Computed values

Compound  Space group  System  Theory  Computed energy band gap [eV]  lab value
Hf3Zr3MnInBi  P3  2 + 2 superlattice  DFT (LDA)  0.0  -
Ca2Cu4Ga3Sn  P-4m2  -  DFT-r2SCAN  0.0  -
ZrVMo  P3m1  -  r2SCAN+rVV10  0.0  -
(001)-oriented NaAsS2 surface  C2/c  8.2 Å film  DFT-HSE06  1.9  bulk NaAsS2 (P21/c): band gap 2.23 eV
AsSe2  P-1  -  G0W0 with spin-orbit coupling  1.7  -
PaPuO4  I4_1/amd  -  DFT-HSE06  1.6  -
Mo4ZnGaC2  P-6m2  -  DFT (LDA)  0.0  -
KGdSiTe4  P2_1  -  DFT-HSE06  1.8  -